DFT results

| Formula | Space group | Case | measured | Theory | Remark | Result |
|---|---|---|---|---|---|---|
| BaFe2O4 | Cmc21 | - | ordered moment = 3.74 μB (gamma, stuffed tridymite, orthorhombic Cmc2_1, for Fe, 300 K, neutron powder diffraction) | DFT-HSE06 | - | magnitude of the largest Fe magnetic moment within atomic spheres 3.72 μB |
| Ca5Pd2In (101) | I4/mcm | half a plane of Ca termination above Ca and Pd | - | DFT-r2SCAN | - | out-of-plane displacement of outer calcium atoms (positive away from the slab centre) -0.09 Å |
| RbInAl2Cl8 | R-3 | - | - | r2SCAN+rVV10 | - | energy above the ground-state hull 9 meV per atom; crystal binding energy relative to isolated atoms 3.64 eV per atom; theoretical density 2.58 g/cm³ |
| Rh3Pt2B2 | C2/m | - | - | DFT-r2SCAN | - | net spin moment 0.07 μ_B/atom |
| ZnGeSe3 | C2221 | wavelength: 470, thickness: 500, diameter: 20, bias: 1.2, gap: HSE06, bands: semilocal | - | a photodiode's simulation (drift-diffusion, with HSE06's gap and AMSET on r2SCAN's bands) | - | bandwidth (BW) as a photodiode 22.17 GHz; QE at 470 nm 89 %; bandwidth-efficiency product (BEP) 19.77 GHz; saturation photocurrent per unit area 4648.7 A/cm² |
| MgHg2Se3 | Imm2 | hole-type charge carriers | - | r2SCAN+SOC | The undoped crystal's own electrons and holes change the coefficient by 10 μV/K or more up to 10¹⁸ per cm³ at 600 K and up to 10¹⁹ at 900 K, and the second set's often at heavier doping and lower temperature too. Those values, of which some even have their sign reversed, hang on the gap, and on giving electrons and holes the same relaxation time. r2SCAN usually makes a gap too narrow. HSE06 gives these bands a gap of 0.88 eV | thermoelectric power (TEP) at 900 K with doping of 1e+18 per cubic centimetre -135 μV/K; thermoelectric power (TEP) at 900 K with doping of 1e+19 per cubic centimetre 379 μV/K; thermoelectric power (TEP) at 900 K with doping of 1e+20 per cubic centimetre 302 μV/K; thermoelectric power (TEP) at 900 K with doping of 1e+21 per cubic centimetre 140 μV/K |
| ordered AgIn0.5Ga0.5Te2 (101) | I-4 | Te termination above In and, on the other side, Ag termination above Te and Ag | - | r2SCAN+rVV10 | - | average surface energy of the two slab faces 0.42 J/m²; average isotropic surface stress (positive = tensile) 0.1 N/m |
| Sc3Mg2Ni2 | Cmmm | - | - | DFT-r2SCAN | - | electric field gradient Vzz at Mg -0.87 ×10²¹ V/m²; ηQ(Mg) 0.04; magnitude of CQ(Mg) 4.21 MHz; highest pure quadrupole resonance frequency of magnesium 1.26 MHz; electric field gradient Vzz at Ni 4.25 ×10²¹ V/m²; ηQ(Ni) 0.81 |
| C13H18BrNO2 | P21 | - | - | r2SCAN+rVV10 | - | magnitude of CQ(Br) 50.2 MHz; highest pure quadrupole resonance frequency of bromine 27.4 MHz |
| CsLiZnPo2 | I-4m2 | - | - | r2SCAN shifted to the HSE06 gap+SOC | - | calculated onset energy in excess of the band gap Eg 0.09 eV; direct absorption onset at α = 10 μm⁻¹ 2.03 eV; optical absorption coefficient for vertical transitions at a wavelength of 589 nm 12 per μm; ideal solar cell efficiency for a 0.5 μm thick absorber with direct absorption only 25.3 % |
| CeAgSn | P63mc | - | - | DFT-r2SCAN | - | orbital-resolved DOS at EF for Ce 5d (eV⁻¹ per Ce atom) 0.055; orbital-resolved DOS at EF for Ce 4f (eV⁻¹ per Ce atom) 0.025; orbital-resolved DOS at EF for Ag 4d (eV⁻¹ per Ag atom) 0.006; orbital-resolved DOS at EF for Sn 5s (eV⁻¹ per Sn atom) 0.00; orbital-resolved DOS at EF for Sn 5p (eV⁻¹ per Sn atom) 0.024 |
| MgPt2Si2 (112) | P4/nmm | - | - | DFT-r2SCAN | - | γ_surf 0.84 J/m² |
| seleninyl difluoride | Pca21 | under 4 GPa | - | r2SCAN+D3(BJ) | - | lowest Γ-point phonon frequency excluding acoustic modes (imaginary reported as negative) 44.12 cm-1 |
| CsRbAuCl | R3m | - | - | r2SCAN+rVV10 | - | electric field gradient Vzz at Cs -2.89 ×10²¹ V/m²; ηQ(Cs) 0.00; magnitude of CQ(Cs) 0.240 MHz; highest pure quadrupole resonance frequency of cesium 0.051 MHz; electric field gradient Vzz at Rb 0.56 ×10²¹ V/m²; ηQ(Rb) 0.00 |
| Na3AgO2 | Ibam | C dopant on an O site, at the allowed chemical potentials that minimize its formation energy | - | r2SCAN with HSE06 band edges | - | E_f(q = +3, EF = E_VBM) 8.80 eV; E_f(q = +2, EF = E_VBM) 8.70 eV; E_f(q = +1, EF = E_VBM) 8.04 eV; E_f(q = 0, EF = E_VBM) 9.06 eV; E_f(q = -1, EF = E_VBM) 11.04 eV; E_f(q = -2, EF = E_VBM) 14.04 eV |
| TaPtZn2 | P4mm | - | - | DFT-HSE06 | - | lowest Γ-point phonon frequency excluding acoustic modes (imaginary reported as negative) 101.2 cm-1 |